First-principles data

SevenNet-l3i5+D3(BJ) (machine-learned potential) run on Cu5FCl4 (I4/mmm) finished: cell volume per atom = 16 Å³ per atom
r²SCAN+rVV10 run on Mo₄SSe₉Ti (P3m1) finished: bulk modulus K = 44 GPa
r²SCAN+rVV10 run on As₃La₆SeTe₂ (C2/m) finished: electron occupation of the 5d subshell per lanthanum atom = 2.0, electron occupation of the 4f subshell per lanthanum atom = 0.2, barycentre of the filled part of the La 4f band referenced to the Fermi energy = -2.28 eV, electron occupation of the 4s subshell per arsenic atom = 1.5, barycentre of the filled part of the As 4s band referenced to the Fermi energy = -10.58 eV, electron occupation of the 4p subshell per arsenic atom = 3.8
r2SCAN run on γ-AlBaF₅ finished: refractive index for light polarized along the b axis = 1.483, n for E ∥ (θ = 29° from z, φ = 180° from x) = 1.488, n for E ∥ (θ = 61° from z, φ = 0° from x) = 1.492
r²SCAN+U run on Fe₀.₅Zn₀.₅V₂O₄ (I4₁/a), disordered solid solution finished: cell volume per atom = 11 Å³ per atom
r²SCAN+DMFT at 600 K with no U on the anions run on perovskite LaNiO₃ (R-3c), double counting: following, bands: r2scan, kelvin: 600, wavelength: 5000 finished: energy gap of the paramagnetic phase in the DMFT optical-response calculation = 0.0 eV, R(5000 nm) from DMFT = 88 %, flat-surface solar absorptivity calculated by DMFT = 65 %; vs measured: LaNiO3 (R-3c): band gap = 0 eV (a metal, no gap)
r2SCAN run on GdPdSn (Pnma) finished: bulk modulus K = 97 GPa
HSE06 run on MgNa₂O₄Si (Pc) finished: computed band gap = 5.6 eV
HSE06 run on cubic O₃Y₂, oxygen vacancy finished: zero-phonon line for hole capture in charge state +1 = 3.09 eV, relaxation energy E_rel (hole capture, initial charge +1) = 1.05 eV, ⟨ħω⟩ (h⁺ capture, initial q = +1) = 50 meV, lower bound on the Huang–Rhys factor S for hole capture in charge state +1 = 21.0, classical energy barrier for hole capture by multiphonon emission at charge +1 = 0.99 eV, PL peak position for radiative hole capture by the +1 charge state = 2.04 eV
r2SCAN run on In₄O₇Rb₂ (P-31m) finished: electron occupation of the 4p subshell per rubidium atom = 5.9, centre of gravity of the occupied Rb 4p states with respect to the top of the valence band = -9.62 eV, electron occupation of the 5s subshell per indium atom = 0.6, centre of gravity of the occupied In 5s states with respect to the top of the valence band = -4.19 eV, electron occupation of the 5p subshell per indium atom = 0.8, centre of gravity of the occupied In 5p states with respect to the top of the valence band = -2.41 eV
r²SCAN+D4 run on AlLiSe₂ (I-42d) finished: softest optical mode frequency at q = 0 (negative if unstable) = 81.31 cm^-1, mean high-frequency relative permittivity = 4.586, orientationally averaged refractive index in the long-wavelength limit = 2.142, extraordinary minus ordinary refractive index = 0.042
evGW@r²SCAN run on BiCl₆Cs (R-3m) finished: computed Eg^dir = 4.073 eV
r²SCAN+U run on BiGaMnO₅ (Pbam) finished: heat of formation = -1.8 eV/atom
r2SCAN run on Ca2MnPd3As4 (P-4m2) finished: DOS at the Fermi level = 0.39 per eV per atom
PBEsol run on NbS₆V₂ (Cm) finished: net spin moment = 0.2 μ_B/atom
r²SCAN+rVV10 run on I-42d CuInSe2(110) on I-42d ZnSnP2(110) finished: work of separation (WoS) = 1.53 J/m2, shortest cross-interface distance d_min = 2.21 Å, interfacial dipole = -0.01 eV
r²SCAN + SOC run on CuGeNO (Pmc2₁), electrons in the conduction band finished: Seebeck coefficient S at T = 600 K and doping concentration 1e+18 cm⁻³ = -502 μV K⁻¹, Seebeck coefficient S at T = 600 K and doping concentration 1e+19 cm⁻³ = -306 μV K⁻¹, Seebeck coefficient S at T = 600 K and doping concentration 1e+20 cm⁻³ = -131 μV K⁻¹
r2SCAN run on goslarite (ZnSO₄·7H₂O) finished: computed band gap = 5.6 eV
r²SCAN+rVV10 run on hexagonal Ti₂GaN(0001)/cubic Cu₃Au(111) finished: work of interfacial separation = 4.17 J/m2, shortest film–substrate distance = 2.51 Å, contact potential difference Φ(Ti₂GaN) − Φ(Cu₃Au) = -0.11 eV
r²SCAN + SOC run on C₂N₄Si (Pn-3m), electrons in the conduction band finished: Seebeck coefficient S at T = 900 K and doping concentration 1e+18 cm⁻³ = -808 μV K⁻¹, Seebeck coefficient S at T = 900 K and doping concentration 1e+19 cm⁻³ = -609 μV K⁻¹, Seebeck coefficient S at T = 900 K and doping concentration 1e+20 cm⁻³ = -411 μV K⁻¹, Seebeck coefficient S at T = 900 K and doping concentration 1e+21 cm⁻³ = -213 μV K⁻¹
vdW-DF-cx run on K2BaO2 (P-3m1) finished: softest optical mode frequency at q = 0 (negative if unstable) = 72.49 cm^-1
HSE06 run on Al₁₀Ba₃O₂₀Pd (C2/m) finished: computed band gap = 4.0 eV
r2SCAN run on Tb2ReB6 (Pbam) finished: bulk modulus K = 213 GPa
LDA (VWN) run on As₂N₂OSTh₄ (C222) finished: computed Eg^dir = 0.346 eV